DFT results

LaIr2Al3 [Cmcm] / DFT (r2SCAN) / formation energy relative to the convex hull: 11 meV atom⁻¹ / atomization energy per atom: 5.75 eV per atom / density of states at the Fermi level: 0.41 per eV per atom / unrenormalized Sommerfeld coefficient γ0: 5.76 mJ/(mol K²) / crystal density: 9.06 g/cc / SOC-corrected formation energy: -0.918 eV per atom
monoclinic Cs2MgU2Se6 [C2/m, No. 12] / r²SCAN+rVV10 / formation energy relative to the convex hull: 18 meV atom⁻¹ / atomization energy per atom: 4.42 eV per atom / density of states at the Fermi level: 0.23 per eV per atom / unrenormalized Sommerfeld coefficient γ0: 5.9 mJ/(mol K²) / crystal density: 5.53 g/cc / SOC-corrected formation energy: -1.556 eV per atom
Sr4Pt3Cu [Pmm2] / DFT (r2SCAN) / formation energy relative to the convex hull: 16 meV atom⁻¹ / atomization energy per atom: 4.23 eV per atom / density of states at the Fermi level: 0.28 per eV per atom / unrenormalized Sommerfeld coefficient γ0: 5.28 mJ/(mol K²) / crystal density: 7.76 g/cc / SOC-corrected formation energy: -0.670 eV per atom
In2Si2O7 [Fd-3m] / DFT (r2SCAN) / equilibrium volume at 300 K: 9.65 A^3/atom / density at 300 K: 6.22 g/cc / static bulk modulus B0: 263 GPa / K(T = 0 K): 255 GPa / K(T = 300 K): 251 GPa / heat capacity Cp at 300 K: 189 J/(mol K); vs measured: In2Si2O7 (C2/m): volume 11.89 Å³/atom (300 K, diffraction), density 5.112 g/cm³
orthorhombic Ag2SnTeSe2 [Cmc21, No. 36] / r²SCAN+rVV10 / S_vib(50 K): 70.8 J/(mol K) / S_vib(100 K): 138.6 J/(mol K) / S_vib(200 K): 229.2 J/(mol K) / S_vib(298 K): 286.2 J/(mol K) / S_vib(600 K): 388.8 J/(mol K) / S_vib(1000 K): 465.0 J/(mol K)
hexagonal YNiSb [P63/mmc, No. 194] / PBEsol+DMFT / coefficient of the T-linear term in the electronic heat capacity: 3.321 mJ/(mol K²)
PdAu6 [R-3m] / DFT (r2SCAN) / formation energy relative to the convex hull: 25 meV atom⁻¹ / atomization energy per atom: 3.55 eV per atom / density of states at the Fermi level: 0.28 per eV per atom / unrenormalized Sommerfeld coefficient γ0: 4.69 mJ/(mol K²) / crystal density: 17.74 g/cc / SOC-corrected formation energy: -0.032 eV per atom
monoclinic LiSr2Pb2 [C2/m, No. 12] / DFT (r2SCAN) / formation energy relative to the convex hull: 10 meV atom⁻¹ / atomization energy per atom: 2.80 eV per atom / density of states at the Fermi level: 0.44 per eV per atom / unrenormalized Sommerfeld coefficient γ0: 5.15 mJ/(mol K²) / crystal density: 6.13 g/cc / SOC-corrected formation energy: -0.677 eV per atom
amorphous B48N39C8H5 at 3.013 g/cm³ / r²SCAN+rVV10 (remark: a learned potential made the glass; the glass is under strong stress) / S_vib(300 K): 0.598 k_B per atom / zero-point energy: 158 meV atom⁻¹
SrAuVTe3 [P21/m] / r²SCAN+rVV10 / formation energy relative to the convex hull: 119 meV atom⁻¹ / atomization energy per atom: 3.87 eV per atom / density of states at the Fermi level: 0.58 per eV per atom / unrenormalized Sommerfeld coefficient γ0: 8.16 mJ/(mol K²) / crystal density: 7.31 g/cc / SOC-corrected formation energy: -0.830 eV per atom
orthorhombic Ni6SnSb [Pmm2, No. 25] / DFT (r2SCAN) / formation energy relative to the convex hull: 17 meV atom⁻¹ / atomization energy per atom: 4.33 eV per atom / density of states at the Fermi level: 0.63 per eV per atom / unrenormalized Sommerfeld coefficient γ0: 11.84 mJ/(mol K²) / crystal density: 9.82 g/cc / SOC-corrected formation energy: -0.111 eV per atom
tetragonal LuCo2Si2 [I4/mmm, No. 139] / a learned potential, harmonic, on a structure that the potential relaxed and DFT didn't / ω_upper/ω_lower of the lowest phonon gap (MLIP, 1 if none): 1.08 / zero-point vibrational energy (ZPVE) from a machine-learning interatomic potential: 48.0 meV atom⁻¹ / S_vib (298 K, MLIP): 123.0 J/(mol K)
orthorhombic Ca2Pt8Si [Amm2, No. 38] / r²SCAN, harmonic / vibrational entropy S_vib at 298 K (r2SCAN): 430 J/(mol K) / highest zone-centre mode frequency from r²SCAN, neglecting LO–TO splitting: 485 cm^-1 / largest imaginary phonon frequency (r2SCAN, given as negative, 0 if none): 0 cm^-1 / r2SCAN-calculated lowest optical vibrational frequency at Γ (minus sign for imaginary modes): 40 cm^-1 / mean vibrational frequency from the r²SCAN functional: 143 cm^-1 / zero-point energy (ZPE) calculated with r2SCAN: 26.6 meV atom⁻¹
tetragonal Rb2Hg2SnI4 [I4/mmm, No. 139] / r²SCAN+rVV10 / formation energy relative to the convex hull: 40 meV atom⁻¹ / atomization energy per atom: 2.29 eV per atom / density of states at the Fermi level: 0.05 per eV per atom / unrenormalized Sommerfeld coefficient γ0: 1.08 mJ/(mol K²) / crystal density: 5.70 g/cc / SOC-corrected formation energy: -0.892 eV per atom
tetragonal WFe3Ni12 [P4/mmm, No. 123] / DFT (r2SCAN) / formation energy relative to the convex hull: 33 meV atom⁻¹ / atomization energy per atom: 4.94 eV per atom / density of states at the Fermi level: 0.56 per eV per atom / unrenormalized Sommerfeld coefficient γ0: 21.0 mJ/(mol K²) / crystal density: 9.91 g/cc / SOC-corrected formation energy: -0.080 eV per atom
tetragonal Ru2PdGa3 [P4/mmm, No. 123] / DFT (r2SCAN) / formation energy relative to the convex hull: 35 meV atom⁻¹ / atomization energy per atom: 4.66 eV per atom / density of states at the Fermi level: 0.35 per eV per atom / unrenormalized Sommerfeld coefficient γ0: 4.98 mJ/(mol K²) / crystal density: 10.39 g/cc